Simulation summary

indium cobalt bismuth antimonide (In4Co4BiSb3) (P-43m), +2% uniaxial strain along [110], other dimensions held; PBEsol+DMFT; electronic heat capacity coefficient γ: 17.36 mJ/(mol K²)
Gd2CuO4 (I4/mmm), -0.8% uniaxial strain along [100]; PBEsol+DMFT; electronic heat capacity coefficient γ: 3.437 mJ/(mol K²)
W-Rh-Pt compound WRhPt (I4mm), (110) facet, 3.9 Å film; PBEsol+DMFT; electronic heat capacity coefficient γ: 5.004 mJ/(mol K²)
tungsten vanadium telluride (W3VTe8) (P-6m2); PBEsol+DMFT; electronic heat capacity coefficient γ: 19.16 mJ/(mol K²)
Mo-Co-Rh compound Mo2Co5Rh (Amm2), +2% biaxial strain in the (010) plane; PBEsol+DMFT; electronic heat capacity coefficient γ: 37.600 mJ/(mol K²)
barium niobium oxide (Ba2Nb5O9) (P4/mmm); PBEsol+DMFT; electronic heat capacity coefficient γ: 9.22 mJ/(mol K²)
Y-Al-Co compound Y2AlCo3 (R-3m), on the lattice of Y2FeCo3; PBEsol+DMFT; electronic heat capacity coefficient γ: 17.220 mJ/(mol K²)
CoV, (110) film, about 10 Å thick; PBEsol+DMFT; electronic heat capacity coefficient γ: 23.92 mJ/(mol K²)
Co2Al2SiGe (Imma); PBEsol+DMFT; electronic heat capacity coefficient γ: 10.866 mJ/(mol K²)
zirconium titanium arsenide (ZrTiAs) (I4/mmm); PBEsol+DMFT; electronic heat capacity coefficient γ: 4.476 mJ/(mol K²)
MoSi2-type Ti2Pd (I4/mmm); PBEsol+DMFT; electronic heat capacity coefficient γ: 4.866 mJ/(mol K²)
Co-Ni-Cu compound Co2Ni2Cu3 (Imm2), -1% uniaxial strain along [001]; PBEsol+DMFT; electronic heat capacity coefficient γ: 121.10 mJ/(mol K²)
Zr-Ni-Ag compound ZrNi2Ag3 (P6/mmm), on the lattice of ZrNi2Zn3; PBEsol+DMFT; electronic heat capacity coefficient γ: 8.808 mJ/(mol K²)
Nb-Ir compound Nb4Ir (I4/m); PBEsol+DMFT; electronic heat capacity coefficient γ: 7.370 mJ/(mol K²)
Pt-Ni compound Pt5Ni4 (I4/mmm), (110) facet, 11.3 Å film; PBEsol+DMFT; electronic heat capacity coefficient γ: 75.006 mJ/(mol K²)
V2Ir (Fd-3m); PBEsol+DMFT; electronic heat capacity coefficient γ: 3.729 mJ/(mol K²)
ordered Ta3.5Nb0.5N3 (C2/m); PBEsol+DMFT; electronic heat capacity coefficient γ: 5.152 mJ/(mol K²)
Y2Ni2Ga (Immm); PBEsol+DMFT; electronic heat capacity coefficient γ: 8.090 mJ/(mol K²)
CrP2 (C2/m), (100) surface, 3.5 Å film; PBEsol+DMFT; electronic heat capacity coefficient γ: 10.572 mJ/(mol K²)
delafossite PdCoO2 (R-3m), +1.6% biaxial strain in the (10-10) plane, other dimensions held; PBEsol+DMFT; electronic heat capacity coefficient γ: 1.588 mJ/(mol K²) [measured: unstrained PdCoO2 (R-3m): Sommerfeld coefficient 1.28 mJ/(mol K²)]
HfNbCGe (P-3m1), on the lattice of HfNbCSn; PBEsol+DMFT; electronic heat capacity coefficient γ: 3.188 mJ/(mol K²)
Ir-Co compound Ir2Co5 (R-3m), (11-20) facet, 3.9 Å film; PBEsol+DMFT; electronic heat capacity coefficient γ: 148.89 mJ/(mol K²)
Ti2CrCo (P4/mmm); PBEsol+DMFT; electronic heat capacity coefficient γ: 10.408 mJ/(mol K²)
MoCuAl (Imma); PBEsol+DMFT; electronic heat capacity coefficient γ: 3.111 mJ/(mol K²)
V-W compound V2W (P6_3/mmc), (10-10) facet, 4.2 Å film; PBEsol+DMFT; electronic heat capacity coefficient γ: 19.794 mJ/(mol K²)
iridium cobalt palladium silicide (Ir2CoPdSi2) (P3m1), -2% biaxial strain in the (0001) plane; PBEsol+DMFT; electronic heat capacity coefficient γ: 32.682 mJ/(mol K²)
Ti-Au compound TiAu5 (P-62m), on the lattice of ScAu5; PBEsol+DMFT; electronic heat capacity coefficient γ: 15.792 mJ/(mol K²)
Ti-Cr-Ga compound Ti6CrGa5 (Immm); PBEsol+DMFT; electronic heat capacity coefficient γ: 19.98 mJ/(mol K²)
Ni-Au-Ag compound NiAu4Ag (P4/mmm), +4.5% shear strain between [100] and [001]; PBEsol+DMFT; electronic heat capacity coefficient γ: 9.834 mJ/(mol K²)
titanium telluride (TiTe3) (P2_1/m); PBEsol+DMFT; electronic heat capacity coefficient γ: 3.936 mJ/(mol K²)
Pt-Ni-Ga compound Pt2NiGa (P4/mmm); PBEsol+DMFT; electronic heat capacity coefficient γ: 18.056 mJ/(mol K²)
Fe-Ti-Ga compound FeTi2Ga2 (P4/mbm); PBEsol+DMFT; electronic heat capacity coefficient γ: 19.495 mJ/(mol K²)